First-principles data

CrI2 [C2/m], double counting: following, kelvin: 600 by PBEsol+DMFT at 600 K, paramagnetic => E$_{g}$ (DMFT, paramagnetic) 0.9 eV, largest PM-state long-lived site magnetic moment along one axis calculated with DMFT 4.1 Bohr magnetons, maximum DMFT instantaneous local moment √⟨m_z²⟩ 4.14 Bohr magnetons
Cu$_{2}$MgS$_{2}$ [P$\bar{3}$m1] by r²SCAN => r2SCAN-calculated ε$_{inf}$ 7.46
NaAl$_{2}$ [Imma] by r²SCAN => E$_{form}$ 0.08 eV per atom
Al$_{2}$PAs [P$\bar{4}$m2] by PBE+D3(BJ) => average electron effective mass 0.29 m0
gamma-CuBr [F$\bar{4}$3m] by GGA-PBEsol => bulk modulus B 55 GPa [measured: bulk modulus 39 GPa (zincblende)]
Pb2PdBr6 [P21/c] by r2SCAN+rVV10 => ρ$_{calc}$ 6.12 g/cm³, energy above the convex hull of competing phases 33 meV/atom, cohesive energy 2.98 eV per atom
Sc$_{3}$PbH [Pm$\bar{3}$m] by r2SCAN+rVV10 => E$_{form}$ -0.48 eV per atom
LiScTe$_{2}$ [P$\bar{3}$m1] by r²SCAN => high-frequency dielectric constant 9.71
CaScO$_{2}$ [R$\bar{3}$m] by r²SCAN => mean atomic volume 12.1 Å³/atom
LaCuO$_{3}$ [Pm$\bar{3}$m] by HSE => calculated minimum direct energy gap 2.30 eV, ρ$_{calc}$ 7.39 g/cm³
Rb2RuSF4 [P4/mmm] by HSE06+D3 => calculated bandgap 0.00 eV
K$_{2}$SO$_{4}$ [Fd$\bar{3}$m] by r²SCAN => ρ$_{calc}$ 2.78 g/cm³, energy above the convex hull of competing phases 169 meV/atom, cohesive energy 4.17 eV per atom [measured: K2SO4 (arcanite, Pnma): density 2.66 g/cm³]
V$_{4}$SiSb$_{2}$ [I4/mcm], NM calculation by r²SCAN => E$_{form}$ -0.35 eV per atom
Na$_{6}$BiH$_{2}$Cl [Pmn2$_{1}$] by r2SCAN+rVV10 => E$_{form}$ -0.70 eV per atom
KBiS$_{2}$ [Fd$\bar{3}$m] by HSE => calculated minimum direct energy gap 2.29 eV [measured: KBiS2 (alloy, Fm-3m): band gap 1.23 eV (diffuse reflectance)]
LuTe [P$\bar{6}$m2] by r²SCAN => largest atomic magnetic moment 0.29 Bohr magnetons, magnetisation μ$_{0M}$ 0.17 T, abs(P(E$_{F}$)) 32 %, energy change from FM to the most stable non-FM ordering 11.9 meV per magnetic atom
ScAl$_{3}$ [Pm$\bar{3}$m], using the RhAl$_{3}$ cell parameters by GGA-PBEsol => total EPC strength λ 0.136, electron mean free path at 300 K 36.82 nm
Cs3AuC4 [R-3m] by HSE => E$_{form}$ 0.24 eV per atom
Li$_{2}$SnGe [P4/mmm] by PBEsol with the coupling to phonons => Sommerfeld coefficient 4.62 mJ/(mol K²)
LiPH2Se2 [C2/m] by r2SCAN+D4 => m*$_{DOS}$,e 0.62 m0, minimum energy separation to the next conduction band for states near the CBM 1.09 eV, minimum directional electron effective mass 0.27 m0, m*$_{e}$ along the heaviest axis 1.22 m0, energy separation to the next conduction band at the CBM 1.19 eV, hole density-of-states effective mass 1.93 m0
orthorhombic La2CoO4 [Cmce] by r²SCAN => mean atomic volume 13.8 Å³/atom [measured: volume 13.50 Å³/atom (diffraction)]
Mn$_{3}$TeS$_{2}$ [Cmcm] by r²SCAN => E$_{form}$ -0.86 eV per atom
BiSeBr [Pnma] by HSE => calculated minimum direct energy gap 2.32 eV [measured: BiSeBr (Pnma): smallest direct gap 1.54 eV (film, room-temperature photoluminescence peak)]
MgCNi$_{3}$ [Pm$\bar{3}$m] by GGA-PBEsol => unit-cell parameter a 3.772 Å, ρ$_{calc}$ 6.571 g/cm³, ⟨d$_{NN}$⟩ 2.042 Å, minimum distance from Mg to its nearest neighbors 2.667 Å, longest Mg bond length in the first coordination shell 2.667 Å [measured: a = 3.81 Å (powder)]
Y$_{2}$ZnCu [Fm$\bar{3}$m] by LDA (VWN) (remark: doubtful) => DOS within ~0.4 eV of E$_{F}$ 0.861 states/eV per atom
Mg$_{3}$B$_{4}$ [Immm] by linear response in r2SCAN => λ 0.28
LiGa2 [P63/mmc] by PBEsol with the coupling to phonons => Sommerfeld coefficient 3.64 mJ/(mol K²)
cubic double perovskite Pb$_{2}$MgWO$_{6}$ by r²SCAN (remark: without LO-TO splitting) => highest-frequency Γ mode without LO–TO splitting 849 cm-1
rock-salt TaC [Fm$\bar{3}$m], +2.4% uniaxial strain parallel to [001] by GGA-PBEsol => ρ$_{calc}$ 14.40 g/cm³, ⟨d$_{NN}$⟩ 2.212 Å, minimum distance from Ta to its nearest neighbors 2.212 Å, longest Ta bond length in the first coordination shell 2.273 Å, mean transverse strain ε$_{trans}$ -0.363 % [measured: unstrained TaC (NaCl type, Fm-3m): density 14.49 g/cm³]
TiMoC [I4$_{1}$md] by GGA-PBE => DOS within ~0.2 eV of E$_{F}$ 0.677 states/eV per atom
Sn2NBr [C2/c] by optB86b-vdW => E$_{form}$ -0.24 eV per atom
LiCaCo$_{4}$Si$_{4}$ [P4/mmm] by r²SCAN => net magnetization 0.00 μB per atom